Simulation summary

CaScCo4Si4 (space group P4/mmm) / r2SCAN, for the best-conducting or the mean polarisation / lowest plasmon resonance energy (max-conductivity or avg. polarization): 2.09 eV
A15 Ta3Sb / DFT (PBEsol) / compression modulus: 204 GPa
zinc-blende AlP (space group F-43m), +2.25% shear strain between [001] and [110] / HSE06 hybrid DFT / calculated band gap: 2.2 eV [measured: unstrained AlP (F-43m): band gap 2.43 eV]
orthorhombic TlPbVO4 (space group Ama2, No. 40) / r2SCAN meta-GGA / magnetic moment: 0.0 μB per atom
LiBeBO3 (space group P21) / HSE06 hybrid DFT / calculated band gap: 8.5 eV
Cu, ε_biax = -0.8% in the (001) plane / r2SCAN meta-GGA / ρph(300 K) in the ab plane: 1.684 μΩ·cm / c-axis ρe-ph at 300 K: 1.677 μΩ·cm / dimensionless electron–phonon coupling λel-ph: 0.124 / conduction-electron mean free path at 300 K: 40.32 nm [measured: unstrained Cu (Fm-3m): resistivity 1.72 μΩ cm (OFHC copper), resistivity 1.678 μΩ cm (polycrystal, 293 K, handbook value), electron–phonon coupling constant 0.08 (femtosecond pump-probe reflectivity)]
cubic LiPd2Tl (space group Fm-3m, No. 225) / DFT (PBE) / volumetric mass density: 10.52 g cm⁻³ / energy relative to competing phases: 31 meV/atom / atomisation energy per atom: 3.12 eV atom⁻¹ / N(EF): 0.44 per eV per atom
orthorhombic Mg4AuHg (space group Pmc21, No. 26) / r2SCAN, from the optical spectrum / intraband plasma energy ħω_p: 5.95 eV
rhombohedral Li2Si4O9 (space group R-3, No. 148) / r2SCAN+rVV10 / volumetric mass density: 2.18 g cm⁻³ / atomisation energy per atom: 6.11 eV atom⁻¹
monoclinic TbMnWO6 (space group P21, No. 4) / r2SCAN+U (remark: 4f moments left out) / maximum atomic magnetic moment μ_max: 3.28 Bohr magnetons / magnetization: 0.00 T / FM stabilisation energy against the most favourable competing order: -4.2 meV per magnetic atom
perovskite YTiO3 (space group Pnma, No. 62) / r2SCAN+rVV10 / volumetric mass density: 5.38 g cm⁻³ / atomisation energy per atom: 7.16 eV atom⁻¹
ScGa4AlN6 (space group Cm) / DFT (PBE) / static dielectric constant: 11